{"formula": "SrScZn2Ga2", "sg": "P-3m1", "case": "on the lattice of SrYZn2Ga2", "xc": "r2SCAN", "remark": "without LO-TO splitting", "highest-frequency Γ mode without LO–TO splitting [cm-1]": 203}
{"formula": "Sc2MgSn3", "sg": "C2/c, #15", "xc": "r2SCAN", "orbital-resolved DOS at EF for Sc 3d (eV⁻¹ per Sc atom)": 0.65, "orbital-resolved DOS at EF for Sn 5s (eV⁻¹ per Sn atom)": 0.026, "orbital-resolved DOS at EF for Sn 5p (eV⁻¹ per Sn atom)": 0.33}
{"formula": "CoNiPd2", "sg": "P4/mmm, #123", "xc": "r2SCAN", "minimum Ni–Pd interatomic distance [angstrom]": 2.62, "minimum Co–Pd interatomic distance [angstrom]": 2.63}
{"formula": "Ti4Ta3Nb4", "sg": "C2/m, #12", "xc": "r2SCAN", "minimum Ti–Nb interatomic distance [angstrom]": 2.78, "minimum Ta–Nb interatomic distance [angstrom]": 2.79}
{"formula": "ordered Ga0.5Al0.5P(01-18)", "sg": "R3m, #160", "case": "GaAlP2-terminated, with GaAlP2 beneath", "xc": "r2SCAN", "averaged surface energy E_surf [J/m^2]": 0.98, "depth of empty surface states below the conduction band minimum [eV]": 0.44, "average isotropic surface stress (positive = tensile) [N/m]": 0.6}
{"formula": "C14H15NO2S2", "sg": "P21, #4", "xc": "r2SCAN+rVV10 shifted to the HSE06 gap", "refractive index at 589 nm at 23° to the c axis": 1.64, "n (λ = 589 nm, E at 43° to a)": 1.85, "refractive index n along [010] at λ = 589 nm": 1.88}
{"formula": "Ca6CuAu2Bi3", "sg": "Immm, #71", "xc": "r2SCAN", "ΔEf [eV per atom]": -0.79}
{"formula": "La3RhO6", "sg": "R-3", "xc": "r2SCAN + spin-orbit coupling", "remark": "The undoped crystal's own electrons and holes change the coefficient by 10 μV/K or more up to 10¹⁸ per cm³ at 900 K, and the second set's often at heavier doping and lower temperature too. Those values hang on the gap, and on giving electrons and holes the same relaxation time. r2SCAN usually makes a gap too narrow. HSE06 gives these bands a gap of 3.23 eV; The holes are so heavy that they may hop rather than move in bands, which the calculation assumes", "Seebeck coefficient S (undoped, DOS scattering, 900 K) [μV/K]": -630}
{"formula": "BaBi2O4", "sg": "C2/m", "xc": "r2SCAN+rVV10", "volume per atom [Å3/atom]": 18.8}
{"formula": "SrAuAl", "sg": "P213, #198", "xc": "PBEsol + spin-orbit coupling", "ħω_max [meV]": 40}
{"formula": "Tl3La2BiTe6", "sg": "C2/m, #12", "xc": "r2SCAN+rVV10", "ΔEf [eV per atom]": -0.98}
{"formula": "VRh2Pt8", "sg": "C2/m, #12", "xc": "r2SCAN", "volume per atom [Å3/atom]": 14.8}
{"formula": "rutile titania", "xc": "r2SCANh", "G (polycrystalline average) [GPa]": 125, "isotropic Young's modulus [GPa]": 321, "Poisson's ratio of a randomly oriented polycrystal": 0.281, "c11 [GPa]": 304, "c12 [GPa]": 205, "c13 [GPa]": 172, "measured": "shear modulus = 110 GPa (rutile, 298 K), Young's modulus = 283 GPa (rutile, ceramic), Poisson's ratio = 0.277 (rutile, single crystal, 298 K, Hill average from single-crystal constants, ultrasonic pulse), C11 = 267.4 GPa (rutile, single crystal), C12 = 175 GPa (single crystal, 300 K), C13 = 149.57 GPa (rutile, single crystal, 298 K)"}
{"formula": "weberite calcium pyroantimonate", "case": "Si atom occupying a Sb lattice site, 4d site at (0.25, 0.25, 0.75)", "xc": "r2SCAN with HSE06 band edges", "remark": "further charges may be stable", "number of unpaired spins in charge state 0": 1, "number of unpaired spins in charge state -1": 0.00}
{"formula": "BaWF6", "sg": "C2/m, #12", "xc": "r2SCAN+U shifted to the HSE06 gap", "long-wavelength refractive index": 1.61, "high-frequency dielectric constant ε∞": 2.61, "refractive index n (λ = 589 nm)": 1.63, "birefringence Δn at long wavelengths": 0.049, "refractive-index anisotropy at 589 nm": 0.053, "optical absorption edge at 1 μm⁻¹ (direct transitions only) [eV]": 5.64}
{"formula": "ZnHfN2", "sg": "R-3m, #166", "xc": "HSE06", "calculated smallest direct gap [eV]": 3.22, "calculated band gap including spin-orbit coupling [eV]": 2.18, "calculated lowest direct bandgap including spin-orbit interaction [eV]": 3.20}
{"formula": "BaCa2Al9", "sg": "R-3m, #166", "case": "inner-shell 2p electrons of Ca atoms, reference: calcium, in space group 225", "xc": "r2SCAN", "XPS binding energy referenced to EF [eV]": 345.20, "BE shift [eV]": -1.00, "initial-state BE shift [eV]": -1.21, "final-state contribution to the core-level shift [eV]": 0.21}
{"formula": "NaGdCl4", "sg": "P-1", "xc": "r2SCAN+rVV10", "E(VB) − E(VB−1) in the spin channel of the valence-band maximum [eV]": 0.00}
{"formula": "Ni3Co2Sb(PO4)6", "sg": "P1, #1", "xc": "r2SCAN+U", "saturation magnetic polarisation Js [T]": 0.027, "spin polarisation at the Fermi level [%]": -95}
{"formula": "ordered AlP0.5As0.5", "sg": "P21/m, #11", "xc": "evGW0@r2SCAN", "calculated lowest direct band-gap energy E_dir [eV]": 1.008}
{"formula": "PtPd2Te3Se3", "sg": "P3m1", "xc": "r2SCAN", "unit-cell edge length a [angstrom]": 3.922, "unit cell dimension c [angstrom]": 15.41, "D_calc [g/cm³]": 8.314, "average nearest-neighbor distance ⟨dNN⟩ [angstrom]": 2.615, "min. internuclear distance [angstrom]": 2.586}
{"formula": "Bi3ScS3Te3", "sg": "Pm", "xc": "r2SCAN+D3(BJ)-ATM", "calculated lowest direct band-gap energy E_dir [eV]": 1.334}
{"formula": "Hf5Al3N(0001)", "sg": "P63/mcm, #193", "case": "terminated by 2 Hf (out of Hf2N), with Hf3Al3 beneath", "xc": "r2SCAN", "E_vac − EF [eV]": 3.03}
{"formula": "Li8GdO6", "sg": "R-3, #148", "xc": "HSE06", "calculated energy gap [eV]": 0.00}